crystal & symmetry & method & volume per atom [Å³ per atom] & experiment \\
\hline
Al$_{2}$Co$_{4}$TaTi & P4/mmm, no. 123 & r2SCAN & 13 & - \\
rock-salt AgCl & - & LDA & 19 & volume = 21.33 Å³/atom (diffraction) \\
CuS & Cm & r2SCAN & 17 & CuS (P63/mmc): volume = 16.82 Å³/atom (55 K, diffraction) \\
Ru$_{2}$S$_{2}$SnTe & P2$_{1}$, no. 4 & PBE & 19 & - \\
As$_{2}$Mn$_{3}$Ni$_{3}$ & R3m, no. 160 & r2SCAN & 14 & - \\
Ba$_{2}$O$_{3}$Sr & I4/mmm, no. 139 & r²SCAN+rVV10 & 20 & - \\
Ge$_{3}$LaRu & I4mm, no. 107 & PBE & 20 & - \\
Cs2Cu2TiSe4 & P42/mcm & r2SCAN & 28 & volume = 27.08 Å³/atom (153 K, diffraction) \\
GaGe$_{2}$PtSr$_{2}$ & P-6m2, no. 187 & r²SCAN+rVV10 & 24 & - \\
AgIO$_{3}$ & I4/m, no. 87 & r2SCAN & 18 & AgIO3 (Pca21): volume = 15.94 Å³/atom (diffraction) \\
InN$_{3}$Sc$_{2}$ & P3m1, no. 156 & LDA & 14 & - \\
Ca4TeSe3 & Pm-3m & PBEsol & 27 & - \\